Simulation summary

Calculations on Hf6NiGe2 (No. 189) with PET-OMat-S (machine-learned potential) yield a bulk modulus of 127 GPa. Calculations on Mg3HgS3Se (Amm2) (on the lattice of Cd3HgS3Se) with PBEsol yield a bulk modulus of 42 GPa. Calculations on YWB4 (No. 55) with r2SCAN yield a bulk modulus of 229 GPa. With r2SCAN, we obtain for ScMnSi (No. 129) a bulk modulus of 94 GPa. Calculations on Li2BaTb3ScTe6 (No. 160) with r2SCAN yield a bulk modulus of 49 GPa. Experimentally, Bi12SiO20 (I23) has a bulk modulus of 63 GPa (powder, synchrotron X-ray diffraction under pressure). Calculations on Bi12SiO20 (I23) with r2SCAN yield a bulk modulus of 64 GPa. Calculations on Bi2CN2O2 (No. 194) with GAM yield a bulk modulus of 88 GPa. With MACE-MPA-0 (machine-learned potential), we obtain for LaYPdZn (No. 38) a bulk modulus of 56 GPa.